{"compound": "orthorhombic LaPdPt2Au2", "space_group": "Cmmm, no. 65", "method": "r²SCAN", "cell volume per atom [Å³/atom]": 19.5}
{"compound": "4H-SiC grown at T = 2200 °C with anion share 1 and doped with Ga to 10^16.5 cm^-3", "method": "r²SCAN", "remark": "in holes, at the solubility limit", "log10 of the maximum achievable doping in cm⁻³": 19.38}
{"compound": "B2 RhAl", "space_group": "Pm-3m", "method": "LDA", "electronic density of states near the Fermi level (within about 0.2 eV) [states/eV per atom]": 0.252, "average band velocity magnitude at E_F [10⁵ m/s]": 5.364, "isotropically averaged Drude plasma energy [eV]": 4.981, "directionally averaged resistivity–mean free path product [10⁻¹⁶ Ω m²]": 16.83}
{"compound": "triclinic Ag3Co2F7", "space_group": "P-1, no. 2", "method": "r²SCAN+U", "density [g/cc]": 6.05}
{"compound": "tetragonal ordered Cd0.75Hg0.25S", "space_group": "P-4m2, no. 115", "method": "PET-OMAD-S (machine-learned potential)", "remark": "without LO-TO splitting", "maximum zone-center phonon frequency (no LO-TO splitting) [cm-1]": 282}
{"compound": "YMgCo3Si", "space_group": "R3", "method": "r²SCAN", "largest site-resolved magnetic moment [Bohr magnetons]": 1.63, "volume magnetization μ_0M [T]": 0.51, "absolute value of the spin polarization at E_F [%]": 45, "lowest energy among non-FM spin configurations, referenced to FM [meV per magnetic atom]": 19.5}
{"compound": "orthorhombic Pd2Sn", "space_group": "Pnma, no. 62", "experimental value": "density 11.08 g/cm³ (paolovite, calculated from cell, X-ray)", "method": "r²SCAN", "density [g/cc]": 10.91, "E_hull (compound itself excluded from the hull) [meV atom⁻¹]": -12, "cohesive energy per atom [eV/atom]": 4.35, "DOS at E_F [per eV per atom]": 0.36}
{"compound": "trigonal ScYGaN3", "space_group": "P3m1, no. 156", "system": "keeping the ScInGaN3 lattice", "method": "GGA-PBEsol", "bulk modulus [GPa]": 238}
{"compound": "Ba2ScTaS6", "space_group": "R-3", "system": "(11-20) surface, 3.5 Å film", "method": "GGA-PBE", "surface electron affinity [eV]": 5.35}
{"compound": "rhombohedral Sr2HgUO6", "space_group": "R-3m, no. 166", "method": "r²SCAN", "cell volume per atom [Å³/atom]": 16.5}
{"compound": "trigonal ZrNiP8", "space_group": "P-31c, no. 163", "method": "r²SCAN", "density [g/cc]": 4.07, "cohesive energy per atom [eV/atom]": 4.17, "DOS at E_F [per eV per atom]": 0.29}
{"compound": "trigonal Al3PAs2", "space_group": "P3m1, no. 156", "system": "biaxial ε_∥ = +2%, (10-10) plane", "method": "r²SCAN", "effective mass of electrons [mₑ]": 0.34}
{"compound": "CrB-type calcium monosilicide", "system": "at 8 GPa", "experimental value": "CaSi (Cmcm) at ambient pressure: volume 24.22 Å³/atom (diffraction)", "method": "PET-MAD-S 1.6 (machine-learned potential)", "cell volume per atom [Å³/atom]": 21.1}
{"compound": "zinc-blende ZnS", "experimental value": "band gap 3.8 eV (zincblende, direct)", "method": "LDA", "calculated band gap [eV]": 2.01}
{"compound": "monoclinic manganese tungsten oxide", "space_group": "P2/c, no. 13", "experimental value": "density 7 g/cm³ (huebnerite)", "method": "r²SCAN+U+rVV10", "density [g/cc]": 7.31, "E_hull (compound itself excluded from the hull) [meV atom⁻¹]": -106}
{"compound": "triclinic Ta2H7SiAs3O18", "space_group": "P1, no. 1", "method": "r²SCAN, of the electrons alone, at long wavelengths", "refraction index": 1.779, "birefringence Δn": 0.057}